First-principles data

We ran HSE06 + spin-orbit coupling on holes in Ba2SrIn2As4 (C2/m) and found that its maximum PF/τ at room temperature is 7.1 ×10¹⁰ W/(m K² s), its maximum PF/τ at 600 K is 19 ×10¹⁰ W/(m K² s) and its maximum PF/τ at 900 K is 32 ×10¹⁰ W/(m K² s).
When tetragonal intermetallic Ti₂MoAl (P4₂/mmc) is calculated with PET-OMAD-S (machine-learned potential), the softest optical mode frequency at q = 0 (negative if unstable) is 147.5 cm-1.
When RbNaInBr3 (P21/m) is calculated with r²SCAN+rVV10, the ΔE(VB1–VB2) is 0.26 eV.
We ran r²SCAN+U on CrPu(BO3)2 (R-3) and found that its absolute local spin moment on Cr including SOC is 2.50 μB, its absolute local spin moment on Pu including SOC is 4.34 μB and its total spin magnetization with SOC is 7.88 μB per formula unit.
When orthorhombic intermetallic Hf₂ZrGa₃ (Cmmm) is calculated with MACE-MPA-0 (machine-learned potential), the softest optical mode frequency at q = 0 (negative if unstable) is 83.78 cm-1.
We ran r²SCAN+rVV10 on tetragonal thallium aluminum selenide Tl₅Al₃Se₈ (P4̄2m) and found that its convex hull distance ΔE_hull is 12 meV atom⁻¹, its cohesion energy is 3.53 eV atom⁻¹, its mass density is 6.78 g/cm3 and its E_form (SOC) is -0.700 eV atom⁻¹.
We ran DFT (PBEsol) on tetragonal Ag1 Cu1 Na1 P1 S4 (I4̄) and found that its mass density is 3.691 g/cm3, its avg. NN distance r_NN is 2.237 Å, its lattice parameter a is 5.939 Å, its lattice parameter c is 9.022 Å, its average bond length from Cu to its 4 closest atoms is 2.272 Å and its average bond length from Ag to its 4 closest atoms is 2.522 Å.
When cubic aluminum titanium telluride AlTi₄Te₈ (F4̄3m) is calculated with r²SCAN+rVV10, the average volume per atom is 27 Å³/atom.
We ran DFT (r2SCAN) on triclinic Ac1 O8 Rb1 S2 (P1̄) and found that its convex hull distance ΔE_hull is 0.0 meV atom⁻¹, its cohesion energy is 5.06 eV atom⁻¹, its mass density is 4.77 g/cm3 and its E_form (SOC) is -2.312 eV atom⁻¹.
When alpha-CdP₂ (biaxially strained by +1% in the (100) plane) is calculated with DFT (r2SCAN), the average volume per atom is 24 Å³/atom. As measured, unstrained CdP2 (Pna21) has a volume of 23.07 Å³/atom (diffraction).
We ran r²SCAN+rVV10 on Pr₂O₂Te(101) with a PtGe(001) overlayer (remark: this method failed a lab check: work of separation) and found that its W_sep is 0.92 J m⁻².
We ran r²SCAN+rVV10 with HSE06 band edges on P21/m Zn3Mo2O9(001) on R-3c TeO3(11-20) and found that its ΔE_v (Zn₃Mo₂O₉ relative to TeO₃) is 1.69 eV and its ΔE_c (Zn₃Mo₂O₉ relative to TeO₃) is 2.95 eV.
We ran DFT (r2SCAN) on orthorhombic intermetallic V₆CuAl₅ (Immm) and found that its average volume per atom is 14 Å³/atom.
When monoclinic Hf1 O6 Si2 (Cm) is calculated with DFT (PBEsol), the average volume per atom is 10 Å³/atom.
When a vertical ZrSeS/MoS₂ heterostructure of monolayers is calculated with r²SCAN+rVV10, the interlayer adhesion energy is 15.55 meV/Å², the separation between the two sheets is 3.369 Å and the interface dipole energy is 0.013 eV.
When monoclinic lanthanum yttrium sulfide LaY₅S₆(001) (C2/m) (LaY₂-terminated, with 3 S beneath) is calculated with DFT (r2SCAN), the work function φ is 3.5 eV.
When rhombohedral LaWN₃(112̄0) is calculated with DFT (r2SCAN), the E_vac − E_VBM is 5.4 eV.
When triclinic Cr1 O10 Si4 (P1̄) is calculated with r²SCAN+U, the average on-site plus induced spin moment μ_s per Cr is 2 μB.
When tetragonal strontium copper oxide SrCu₂O₄ (I4₁/a) is calculated with DFT (r2SCAN), the compression modulus is 123 GPa.
When cubic cesium rubidium bismuth fluoride Cs₂RbBiF₆ (Fm3̄m) is calculated with DFT (r2SCAN), the ΔE(VB1–VB2) is 2.17 eV.
When monoclinic nickel cobalt selenide NiCo₃Se₈ (C2/m) is calculated with r²SCAN+rVV10, the average volume per atom is 18 Å³/atom.
We ran DFT (r2SCAN) on trigonal Ba1 Ge1 Ir1 O6 (P312) (calculated at 600 K) and found that its lattice thermal conductivity along the a axis is 3.3 W/(m K), its lattice thermal conductivity along the b axis is 3.3 W/(m K) and its phonon thermal conductivity parallel to c is 1.7 W/(m K).
We ran DFT (r2SCAN) on orthorhombic lanthanum hafnium vanadium nitride La₂HfVN₅ (Cmc2₁) and found that its average Bader charge of La is 1.93 e, its average Bader charge of Hf is 2.32 e, its average Bader charge of V is 1.90 e and its average Bader charge of N is -1.62 e.
When tetragonal Cs1 H1 I2 (I4/mcm) is calculated with DFT (PBEsol), the softest optical mode frequency at q = 0 (negative if unstable) is 18.74 cm-1, the mean clamped-ion dielectric constant is 3.403, the orientationally averaged refractive index in the long-wavelength limit is 1.845 and the linear birefringence (e-ray index minus o-ray index) is -0.250.